First-principles data

Q: What does GGA-PBEsol give for zinc-blende AlAs (F-43m)?
A: The atomic volume is 22.9 A^3/atom.
When it is measured, the volume is 22.67 Å³/atom (diffraction).

Task: estimate the MACE-MPA-0 (machine-learned potential) result for body-centered cubic Na.
Answer: atomic volume 36.6 A^3/atom
In the lab, it shows a volume of 39.49 Å³/atom (293 K, diffraction).

Task: estimate the r2SCAN+rVV10 result for Zn(OH)<sub>2</sub> (Cm).
Answer: atomic volume 7.8 A^3/atom
Measurements on Zn(OH)2 (P212121) find a volume of 10.69 Å³/atom (diffraction).

Q: What does MACE-MPA-0 (machine-learned potential) give for TaMoO4 (P21/c)?
A: The atomic volume is 11.4 A^3/atom.

Task: estimate the r²SCAN result for Ta5Re3Ni4 (P4/mmm).
Answer: atomic volume 14.6 A^3/atom

Q: What does r²SCAN give for Ba<sub>2</sub>CrMoO<sub>6</sub> (P6<sub>3</sub>mc)?
A: The atomic volume is 13.4 A^3/atom.

Task: estimate the r2SCAN+rVV10 result for Rb<sub>2</sub>MgSiS<sub>4</sub> (I-42m).
Answer: atomic volume 24.9 A^3/atom

Q: What does DFT-LDA give for B20 CoSi (P2<sub>1</sub>3) (at 4.5 GPa)?
A: The atomic volume is 10.2 A^3/atom.

Task: estimate the r²SCAN result for PbZrO<sub>3</sub> (R3c).
Answer: atomic volume 14.6 A^3/atom
Experimentally, PbZrO3 (Pbam) has a volume of 14.25 Å³/atom (300 K, diffraction).

Task: estimate the HSE result for CsBF<sub>4</sub> (P6<sub>3</sub>mc).
Answer: atomic volume 20.2 A^3/atom
Experimentally, CsBF4 (Pnma) has a volume of 18.12 Å³/atom (diffraction).

Q: What does r²SCAN give for RbAgC<sub>2</sub> (P4/mmm)?
A: The atomic volume is 26.7 A^3/atom.

Task: estimate the r2SCAN+rVV10 result for Ba<sub>3</sub>TiO<sub>5</sub> (I4/mcm).
Answer: atomic volume 17.4 A^3/atom

Q: What does r²SCAN give for Zn2Mo3O8 (P3m1)?
A: The atomic volume is 11.1 A^3/atom.
Experimentally, Zn2Mo3O8 (P63mc) has a volume of 10.94 Å³/atom (diffraction).

Q: What does r²SCAN give for NiHg (Pm-3m)?
A: The atomic volume is 15.1 A^3/atom.
Experiment gives NiHg (P4/mmm) a volume of 13.98 Å³/atom (diffraction).

Task: estimate the r²SCAN result for KCuNb<sub>2</sub>S<sub>4</sub> (P3m1).
Answer: atomic volume 18.2 A^3/atom

Q: What does r2SCAN+rVV10 give for PtAuSe<sub>3</sub> (P2/m)?
A: The atomic volume is 25.4 A^3/atom.

Task: estimate the r²SCAN result for FeNiSb2 (P-3m1).
Answer: atomic volume 18.1 A^3/atom

Task: estimate the r2SCAN+rVV10 result for ordered Hg<sub>0.5</sub>Zn<sub>0.5</sub>Po (I-42d).
Answer: atomic volume 34.3 A^3/atom

Task: estimate the r²SCAN result for BaGa<sub>6</sub> (Cmmm).
Answer: atomic volume 21.4 A^3/atom

Q: What does r2SCAN+rVV10 give for ZnBe<sub>2</sub>Cl<sub>6</sub> (Ibam)?
A: The atomic volume is 23.1 A^3/atom.

Q: What does r2SCAN+rVV10 give for tetragonal BiOI?
A: The atomic volume is 24.5 A^3/atom.
When it is measured, the volume is 24.16 Å³/atom (diffraction).

Q: What does r2SCAN+D4 give for ordered GeTe<sub>0.5</sub>Se<sub>0.5</sub> (Pmc2<sub>1</sub>)?
A: The atomic volume is 26.4 A^3/atom.

Task: estimate the GFN1-xTB (tight binding) result for hexagonal InN (-1% uniaxial deformation along [0001]).
Answer: atomic volume 17.3 A^3/atom
In the lab, unstrained InN (P63mc) shows a volume of 15.39 Å³/atom (diffraction).

Task: estimate the r²SCAN result for CaAl2ThO6 (Pmc21).
Answer: atomic volume 10.6 A^3/atom

Q: What does r²SCAN give for K<sub>2</sub>PdH<sub>2</sub> (Fdd2)?
A: The atomic volume is 23.1 A^3/atom.

Task: estimate the PBEsol+D3(BJ)+SOC result for NaCl-type CaTe (at 6 GPa).
Answer: atomic volume 26.7 A^3/atom
As measured, CaTe (Fm-3m) at ambient pressure has a volume of 31.93 Å³/atom (diffraction).

Task: estimate the GGA-PBEsol result for RbNa5 (P-3m1).
Answer: atomic volume 44.1 A^3/atom

Task: estimate the r²SCAN result for RhO(OH) (Pmn2<sub>1</sub>).
Answer: atomic volume 8.3 A^3/atom

Q: What does GGA-PBE give for Ruddlesden-Popper Ba2ZrO4 (I4/mmm)?
A: The atomic volume is 17.2 A^3/atom.
Measurements on Ba2ZrO4 (I4/mmm) find a volume of 17.16 Å³/atom (diffraction).

Q: What does GGA-PBE give for L12 TaCo3 (Pm-3m) (+1% uniaxial strain along [001])?
A: The atomic volume is 12.1 A^3/atom.
Experiment gives unstrained TaCo3 (Pm-3m) a volume of 12.36 Å³/atom (diffraction).

Task: estimate the DFT-LDA result for Sc<sub>3</sub>ZnC (Pm-3m).
Answer: atomic volume 17.2 A^3/atom

Task: estimate the r²SCAN result for Na<sub>2</sub>Sr<sub>2</sub>PbO<sub>5</sub> (Cm).
Answer: atomic volume 14.9 A^3/atom